Computed values

- osmium(IV) oxide (OsO$_{2}$) [P4$_{2}$/mnm]: DFT-PBEsol density 11.56 g/cm³, mean distance to the nearest neighbour 1.953 Å, lattice constant a 4.471 Å, lattice constant c 3.193 Å, mean distance from the Os site to its 6 nearest neighbours 1.986 Å; vs experiment: density = 11.37 g/cm³ (294.55 K, brown form), a = 4.51, c = 3.19 Å (tetragonal)
- Y$_{3}$Cu$_{2}$Al$_{7}$ [R$\bar{3}$m]: DFT-r2SCAN volume 18.3 Å³/atom
- rutile-type rhodium(IV) oxide, P = 6 GPa: DFT-PBEsol phonon-limited resistivity at 300 K 9.6 μΩ cm; vs experiment: RhO2 (P42/mnm): resistivity = 80 μΩ cm (film, 295 K)
- WRu$_{2}$ [I4/mmm]: DFT-PBE volume 14.7 Å³/atom
- PbGa$_{2}$O$_{4}$ [Ama2]: r²SCAN+rVV10 bulk modulus 76 GPa
- WReC [P6$_{3}$mc]: DFT-r2SCAN energy of formation 0.01 eV/atom
- Hg4SeTe3 [P3m1]: DFT-PBEsol shear modulus (Hill average) 13.34 GPa, Young's modulus (Hill average) 36.29 GPa, elastic constant C11 61.79 GPa, elastic constant C12 37.52 GPa, elastic constant C13 29.14 GPa, elastic constant C33 73.90 GPa
- CaAgSb [F$\bar{4}$3m]: a learned potential, Reuss's bound at 300 K, on a structure that the potential relaxed and DFT didn't Reuss bulk modulus at 300 K by a learned potential 54 GPa
- MgZnSn4O10 [Amm2]: DFT-PBE shear modulus (Hill average) 54.56 GPa, Young's modulus (Hill average) 144.1 GPa, Poisson's ratio (Hill average) 0.320, longitudinal speed of sound in a polycrystal 6.100 km/s, transverse speed of sound in a polycrystal 3.135 km/s
- LuRu [Pm$\bar{3}$m], (110) face: DFT-PBE work function 3.91 eV
- Ba2TeI2 [P-3m1]: r²SCAN+rVV10 volume 47.3 Å³/atom
- InScAl4N6 [P3m1]: DFT-PBEsol mean electron mass 0.37 m_e
- SrTh$_{4}$O$_{9}$ [I$\bar{4}$]: DFT-r2SCAN electronic permittivity by r2SCAN 4.16
- HfTiN$_{2}$ [P4/mmm], 1:1 superlattice: MACE-MPA-0 (machine-learned potential) energy of formation -1.78 eV/atom
- TiW2N3 [P-6m2]: MACE-MPA-0 (machine-learned potential) volume 9.9 Å³/atom
- fluorite-type cobalt disilicide [Fm$\bar{3}$m]: DFT-PBEsol Poisson's ratio (Hill average) 0.317, longitudinal speed of sound in a polycrystal 7.732 km/s, transverse speed of sound in a polycrystal 4.005 km/s, elastic Debye temperature 575.2 K; vs experiment: Debye temperature = 510 K
- RaBeBr$_{4}$ [I4$_{1}$/a]: r²SCAN+rVV10 density 4.92 g/cm³, energy above competing phases 31 meV/atom, cohesive energy 3.71 eV/atom
- AuAlGa [F$\bar{4}$3m]: DFT-PBEsol density 8.950 g/cm³, mean distance to the nearest neighbour 2.606 Å, mean distance from Ga to its 4 nearest neighbours 2.606 Å, mean distance from Al to its 4 nearest neighbours 2.606 Å
- SrHgO$_{2}$ [R$\bar{3}$m]: r²SCAN, of the electrons alone, at long wavelengths refractive index 1.880, birefringence 0.274
- 2H-stannic sulfide [P$\bar{3}$m1], -0.5% biaxial strain parallel to (0001): PBEsol+D3(BJ) hole mass (harmonic mean over directions) 0.471 m_e
- Al4P3As [Cm], +2.4% biaxial strain in the (001) plane: DFT-PBE static permittivity 11.0
- CdMg$_{3}$Se$_{4}$ [Amm2]: HSE06@PBE calculated smallest direct gap 2.787 eV
- LaCo3B2 [P6/mmm]: DFT-r2SCAN largest atomic moment 0.72 μB, magnetisation 0.07 T, size of the spin polarisation at Fermi level 8 %, lead of parallel spins over the best other order -17 meV per magnetic atom
- lithium tetrahydridoberyllate (Li$_{2}$BeH$_{4}$) [I$\bar{4}$]: DFT-r2SCAN static permittivity 5.7
- SrV$_{2}$F$_{6}$ [C2/m]: DFT-r2SCAN density 3.66 g/cm³, energy above competing phases 58 meV/atom, cohesive energy 5.21 eV/atom
- lutetium trihydroxide (Lu(OH)$_{3}$) [P1]: DFT-HSE06 calculated band gap 6.55 eV
- antifluorite Na2Se [Fm-3m], -1.5% uniaxial strain along [001]: DFT-PBEsol volume 25.7 Å³/atom; vs experiment: unstrained Na2Se (Fm-3m): volume = 26.31 Å³/atom (diffraction)
- tetragonal PdBi$_{2}$, compare: structure: DFT (LDA) volume in LDA 23.50 Å³ per atom, formation energy in LDA -0.222 eV per atom; vs experiment: volume = 24.46 Å³/atom (diffraction)
- barium tellurite (BaTeO$_{3}$) [Pnma]: DFT-r2SCAN density 5.37 g/cm³, energy above competing phases 58 meV/atom, cohesive energy 4.61 eV/atom
- Sr$_{2}$Ge$_{2}$F [C2/m]: DFT-r2SCAN volume 24.5 Å³/atom
- Na$_{2}$CdBi [Fm$\bar{3}$m]: DFT-r2SCAN share of sunlight that a flat surface absorbs 38 %, plasmonic quality −ε1/ε2 at 300 nm 0.12, reflectance at 300 nm 33 %, transmittance of daylight through a film 10 nm thick 29 %, contrast of the reflectance between polarisations at 300 nm 0 points, ratio of the second-greatest to the greatest of the three principal plasma energies 1
- CuSi$_{2}$P$_{3}$ [Cmc2$_{1}$]: r²SCAN+rVV10 volume 17.7 Å³/atom